Simulation summary

| Formula | Symmetry | Theory | Directionally averaged linear coefficient of thermal expansion (CTE) at 300 K [ppm/°C] | Grüneisen parameter at 300 K | Heat capacity at constant pressure (300 K) [J/(mol K)] | S_298.15 [J/(mol K)] | measured |
|---|---|---|---|---|---|---|---|
| rocksalt rubidium bromide (RbBr) | - | GGA-PBE | 44.16 | 1.659 | 52.72 | 111.52 | linear thermal expansion coefficient = 36.98 10⁻⁶/K (rock-salt, single crystal, 270 K, interferometry), Grüneisen parameter = 1.5 (298.15 K, thermodynamic), heat capacity = 52.8 J/(mol K) (fcc, 298 K), standard entropy = 110 J/(mol K) (298.15 K, evaluated compilation) |
| rock-salt NbC | Fm-3m | GGA-PBEsol | 5.377 | 1.858 | 37.32 | 34.06 | linear thermal expansion coefficient = 6.84 10⁻⁶/K (face-centred cubic), heat capacity = 8.92 cal/(mol K) (298 K), standard entropy = 35.4 J/(mol K) (298 K) |
| B$_8$Mg$_3$Sc | P6/mmm, no. 191 | GGA-PBEsol | 7.261 | 1.275 | 193.0 | 133.4 | - |
| B$_6$Sc$_2$Zr | R$\bar{3}$m, no. 166 | PET-OMAD-S (machine-learned potential) | 5.484 | 1.157 | 147.78 | 105.21 | - |